DFT results

We ran r²SCAN+rVV10 on the PrAlO3 (10-14) [R-3c]/SrTiO3 (110) [Pm-3m] interface and found that its work of interfacial separation is 3.29 J/m^2, its shortest film–substrate distance is 1.90 Å and its interface dipole barrier is 0.373 eV.

When FeScO2Br2 [Pmm2] is calculated with r²SCAN+U+rVV10, the Fe–O nearest-neighbor distance is 2.01 Å, the Sc–O nearest-neighbor distance is 2.04 Å, the Fe–Br nearest-neighbor distance is 2.54 Å and the Sc–Br nearest-neighbor distance is 2.64 Å.

When a N substitutional on O in scheelite YNbO4 (in the growth that favours it most) is calculated with r²SCAN with HSE06 band edges (remark: further charges may be stable), the formation energy E_f of the defect with charge +3 for a Fermi level at the top of the valence band is -2.67 eV, the formation energy E_f of the defect with charge +2 for a Fermi level at the top of the valence band is -1.01 eV, the formation energy E_f of the defect with charge +1 for a Fermi level at the top of the valence band is 0.78 eV, the formation energy E_f of the defect with charge 0 for a Fermi level at the top of the valence band is 2.65 eV and the formation energy E_f of the defect with charge -1 for a Fermi level at the top of the valence band is 4.55 eV.

We ran r²SCAN on BaPdZnSn2 [P4/nmm] and found that its R at λ = 450 nm is 44 %, its R at λ = 550 nm is 44 %, its R at λ = 633 nm is 52 % and its R at λ = 650 nm is 55 %.

When a-Ge–Te–Se (5 at.% Ge, 79 at.% Te and 16 at.% Se) is calculated with r²SCAN+rVV10 (remark: a learned potential made the glass; its conductivities tend to be high), the glass-limit thermal conductivity at 300 K from Cahill's formula is 0.22 W/(m·K), the high-temperature minimum thermal conductivity (Cahill model) is 0.22 W/(m·K), the longitudinal speed of sound is 2.08 km/s and the shear wave velocity is 1.09 km/s.

When the W (110) [Im-3m]/Sr2PdO3 (001) [Immm] interface, lattice match 2 is calculated with r²SCAN+rVV10, the shortest film–substrate distance is 1.86 Å and the interface dipole barrier is 2.20 eV.

We ran r²SCAN on CrCmOS2 [C2/m] and found that its size of the spin moment μ_S per curium atom with spin-orbit interaction included is 6.15 μB.

We ran PBEsol on a Ni substitutional on Cu in Ag2CuAl2 [R3m] (1 in 7) and found that its energy of substitution is -0.20 eV.

We ran r²SCAN with HSE06 band edges on a F substitutional on O in Li8PbO6 [R-3] (in the growth that favours it most) and found that its defect formation energy at mid-gap is 0.57 eV.

When Y2Ni3MnGe4 [C222] is calculated with PBEsol+DMFT (remark: not the ground state), the largest screened d-shell local moment in the paramagnetic phase is 2.942 μB and the maximum equal-time d-shell moment is 3.256 μB.

We ran r²SCAN on aluminate sodalite Cd4Al6O12S and found that its average Cd vibrational frequency ω_av is 119 cm⁻¹, its average Al vibrational frequency ω_av is 487 cm⁻¹, its average O vibrational frequency ω_av is 485 cm⁻¹ and its average S vibrational frequency ω_av is 245 cm⁻¹.

When the (001) surface of FeCo4Ga3 [P4/mmm] is calculated with r²SCAN, the E_vac − E_F is 4.46 eV.

When P63/mmc Ru(0001) on F-43m BeTe(110) is calculated with r²SCAN+rVV10, the shortest film–substrate distance is 2.26 Å and the interface dipole barrier is 0.991 eV.

We ran WC on a neutral vacant Ta site in Ta2NbB6 [P-31m] (27-atom cell, from the pure elements) (remark: doubtful: it includes the strain energy of another functional's geometry) and found that its formation energy is 1.28 eV.

We ran r²SCAN on La2Pd3Ga4Sn [P-4m2] and found that its stiffness matrix element C11 is 139 GPa, its stiffness matrix element C12 is 64.2 GPa, its stiffness matrix element C13 is 85.4 GPa, its stiffness matrix element C33 is 143 GPa, its stiffness matrix element C44 is 35.6 GPa and its stiffness matrix element C66 is 17.0 GPa.

When Sr3Ir2O7 [P2/c] is calculated with HSE06, the theoretical smallest valence-to-conduction band separation at the same k-point is 1.34 eV. As measured, Sr3Ir2O7 (I4/mmm) has a smallest direct gap of 0.3 eV (single crystal, 10 K, optical conductivity from ab-plane reflectivity).

When n-type carriers in Li4UO5 [I4/m] is calculated with HSE06 + SOC (remark: The electrons are so heavy that they may hop rather than move in bands, which the calculation assumes), the thermoelectric power at 900 K and a carrier density of 1e+18 cm⁻³ is -900 uV/K, the thermoelectric power at 900 K and a carrier density of 1e+19 cm⁻³ is -702 uV/K, the thermoelectric power at 900 K and a carrier density of 1e+20 cm⁻³ is -503 uV/K and the thermoelectric power at 900 K and a carrier density of 1e+21 cm⁻³ is -306 uV/K.

We ran r²SCAN on CaLa2Pt4Ge3 [P-4m2] and found that its Pt–Ge nearest-neighbor distance is 2.45 Å, its Ca–Pt nearest-neighbor distance is 2.76 Å and its La–Ge nearest-neighbor distance is 3.30 Å.

When Pb3SnTe4 [P4/mmm] is calculated with HSE06 + SOC, the intrinsic electrical conductivity divided by the relaxation time at 300 K is 0.63 ×10¹⁸ per Ω m s, the intrinsic electrical conductivity divided by the relaxation time at 600 K is 2.3 ×10¹⁸ per Ω m s and the intrinsic electrical conductivity divided by the relaxation time at 900 K is 5.1 ×10¹⁸ per Ω m s.

We ran r²SCAN+rVV10 on C40H24F4N2O8Rh2 [P-1] and found that its shear modulus is 4.4 GPa, its modulus of elasticity is 11.6 GPa, its lateral contraction ratio ν is 0.31, its crystal density is 1.66 g/cc, its hydrostatic bulk modulus is 9.6 GPa and its universal anisotropy factor A_U is 4.1.

We ran r²SCANh on La12TaSb3O28 [C2/m] and found that its theoretical band gap including spin-orbit coupling is 4.85 eV, its crystal density is 6.72 g/cc and its signed distance to the hull of all other phases (positive above) is 0 meV atom⁻¹.

We ran r²SCAN on the (0001) surface of Zr9Mo4O3 [P6_3/mmc] (top layer 3 Zr, then Zr3Mo3) and found that its E_vac − E_F is 3.30 eV.

When a neutral S vacancy (site 1 of 5) in TiPt4S10 [P-3m1] (45-atom cell) is calculated with HSE06+D3(BJ), the theoretical max. energy gap near E_F is 0.713 eV and the theoretical occupied-unoccupied gap is 0.000 eV.

We ran r²SCAN on PbCeV2O8 [I-4m2] and found that its E above hull is 0.0 meV atom⁻¹, its E_coh per atom is 5.91 eV/atom, its crystal density is 5.48 g/cc and its formation energy with SOC is -2.639 eV/atom.

We ran r²SCAN with HSE06 band edges on a Ce substitutional on Cd in Cd2Si2AsP3 [C2] (in the growth that favours it most) and found that its formation energy E_f of the defect with charge +2 for a Fermi level at the top of the valence band is 1.07 eV, its formation energy E_f of the defect with charge +1 for a Fermi level at the top of the valence band is 0.95 eV, its formation energy E_f of the defect with charge 0 for a Fermi level at the top of the valence band is 2.84 eV, its formation energy E_f of the defect with charge -1 for a Fermi level at the top of the valence band is 4.79 eV and its formation energy E_f of the defect with charge -2 for a Fermi level at the top of the valence band is 7.13 eV.

When CrNi7 [P4/mmm] is calculated with r²SCAN, the imaginary part of the dielectric constant due to interband transitions at 0.5 eV is 68, the imaginary part of the dielectric constant due to interband transitions at 0.75 eV is 60, the imaginary part of the dielectric constant due to interband transitions at 1 eV is 62, the imaginary part of the dielectric constant due to interband transitions at 1.25 eV is 45, the imaginary part of the dielectric constant due to interband transitions at 1.5 eV is 36 and the imaginary part of the dielectric constant due to interband transitions at 2 eV is 31.

When wurtzite BP is calculated with PET-OMat-S+D3(BJ) (machine-learned potential), the orientation-averaged phonon thermal conductivity at 300 K is 432.3 W/(m·K), the lattice contribution to the thermal conductivity normal to the c axis at 300 K is 459.1 W/(m·K), the phonon thermal conductivity along the c-axis at 300 K is 378.6 W/(m·K) and the Tr(κ_L)/3 at 300 K with zero isotopic mass variance is 475.0 W/(m·K). In the lab, BP (F-43m) shows a thermal conductivity of 490 W/(m K) (295 K, time-domain thermoreflectance) and a thermal conductivity of 490 W/(m K).

We ran r²SCAN with HSE06 band edges on BiTi on amorphous Al2O3 (remark: a learned potential made the glass; doubtful) and found that its p-type Schottky barrier is 4.33 eV.

We ran r²SCAN, against HSE06's band edges on an In substitutional on Be in zinc blende BeS [F-43m] and found that its donor level below the CBM is 0.58 eV and its energy separation between the deepest defect level and the nearest band edge is 0.58 eV.

We ran r²SCAN+rVV10 on Mn2VSe6 [C2/m] and found that its stiffness matrix element C46 is 12.2 GPa.

We ran r²SCAN+U on Rb2NaUCl8 [P2/m] and found that its effective density of states in the valence band at 300 K is 1.3e+21 cm⁻³, its E(VB) − E(VB−1) in the spin channel of the valence-band maximum is 0.06 eV and its energy separation between the spin-up and spin-down valence-band maxima is 0.00 eV.

We ran r²SCAN on YAg4Al8 [I4/mmm] and found that its ρλ along the worst axis is 19.3 ×10⁻¹⁶ Ω m².